Li₂BiO₃ in C2 was studied in r²SCAN, where its magnetic moment equals 0.00 μB/atom.
BaRh2 in Fd-3m was studied in DFT-LDA, where its volume equals 19.3 Å³/atom.
AgAuI2Cl2 in C2/c was studied in r²SCAN+D4, where its holes' least distance to the next band, among the states near their edge equals 0.10 eV, its hole mass in the lightest direction equals 1.39 mₑ, its hole mass in the heaviest direction equals 9.47 mₑ, its holes' distance to the next band at their edge equals 0.40 eV and its mean electron mass within the layers equals 1.81 mₑ.
K₂BaSiO₄ in Pmn2₁ was studied in r²SCAN, where its density equals 3.75 g/cm³ and its cohesive energy equals 5.12 eV/atom.
Within HSE, Ca4MgO5 in R-3m is found to have a computed band gap of 5.47 eV.
Within r²SCAN, LiTi2In in I4/mmm (remark: the magnetic order is undecided) is found to have a magnetic moment of 0.00 μB/atom.
Within r²SCAN, Na₂LiCuMo₂O₈ in C2/m is found to have a magnetic moment of 0.00 μB/atom.
Within SevenNet-0 (machine-learned potential), AgCuSn2 in P3m1 is found to have a formation energy of 0.16 eV/atom.
NiCrO₂ in R3̄m was studied in r²SCAN+U, where its density equals 5.44 g/cm³, its energy above competing phases equals 226 meV/atom and its states at Fermi level equals 0.28 per eV per atom.
Within GGA-PBEsol, Nb₂PN in P6₃/mmc is found to have a resistivity at 300 K of a square wire 8 nm wide of 66.9 μΩ cm.
Within HSE06@PBE, BaSrMo₂O₈ in I4̄ is found to have a computed band gap of 5.68 eV. Experimentally, BaSrMo2O8 (alloy, I41/a) has a band gap of 4.71 eV (nanostructure, UV-visible absorption).
K₂LiLuSb₂ in P4̄m2 was studied in r²SCAN, where its magnetic moment equals 0.00 μB/atom.
ScAlN₂ in P4̄m2 (+0.75% biaxial strain in the (100) plane) was studied in GGA-PBE, where its volume equals 12.7 Å³/atom.
Within GGA-PBEsol, Si (at 4 GPa) is found to have a lattice constant a of 5.362 Å, a density of 2.421 g/cm³, a mean distance to the nearest neighbour of 2.322 Å, a shortest distance from Si to its first shell of neighbours of 2.322 Å, a longest distance from Si to its first shell of neighbours of 2.322 Å and a change in volume of -3.844 %. Experimentally, Si (diamond type, Fd-3m) at ambient pressure has a density of 2.33 g/cm³. Experimentally, Si (diamond, Fd-3m) at ambient pressure has a = 5.431 Å (298 K).
Within GGA-PBEsol, HfVCSi in P4/mmm is found to have a lowest optical phonon at the zone centre (negative if imaginary) of -238.3 cm⁻¹.
MgMnS₂ in Pmma was studied in r²SCAN+rVV10, where its spin polarisation of a current along its best direction equals 0.0 %, its largest altermagnetic splitting equals 0.00 eV, its mean altermagnetic splitting equals 0.000 eV and its lead of the best altermagnetic order over the best other equals -2.6 meV per magnetic atom.